Computed values

We ran hybrid DFT (HSE06) on CaTiO3 (P4mm) and found that its calculated band gap is 3.76 eV. Experimentally, CaTiO3 (Pnma) has a band gap of 3.2 eV (powder, 295 K, UV-vis absorption). We ran hybrid DFT (HSE06) on tetragonal ordered AlP0.25As0.5Sb0.25 (P-4m2) (on the lattice of Ga4PAs2Sb) and found that its calculated band gap is 1.66 eV. We ran GW (G0W0 from HSE06) on Y2WN4 (Fddd) and found that its calculated band gap is 2.33 eV. When orthorhombic ordered Zr0.75Ti0.25O2 (Cmmm) is calculated with hybrid DFT (HSE06), the calculated band gap is 4.23 eV. We ran HSE12s on orthorhombic ordered Hg0.25Zn0.75S0.5Se0.5 (Pmm2) and found that its calculated band gap is 1.76 eV. When tetragonal BiOSe (I4/mmm) is calculated with DFT (r2SCAN), the calculated band gap is 0.64 eV. We ran hybrid DFT (HSE06) on hexagonal AlNTiV (P-6m2) (on the lattice of TiTaAlN) and found that its calculated band gap is 0.00 eV. We ran r²SCANh on orthorhombic Cu2KSe4Ta (Ama2) and found that its calculated band gap is 2.52 eV. We ran hybrid DFT (HSE06) on orthorhombic As2BaZn (Cmcm) and found that its calculated band gap is 0.00 eV. When tetragonal yttrium orthovanadate (YVO4) (P4/nbm) is calculated with hybrid DFT (HSE06), the calculated band gap is 3.73 eV. Measurements on YVO4 (zircon, I41/amd) find a band gap of 3.8 eV (single crystal, optical absorption and reflectance). When monoclinic Al5CuPt2 (Pm) (on the lattice of Ni2CuAl5) is calculated with BEEF-vdW, the calculated band gap is 0.00 eV. When orthorhombic GaScSiZn (Pmmm) (on the lattice of ScZnGaAl) is calculated with mBEEF, the calculated band gap is 0.00 eV.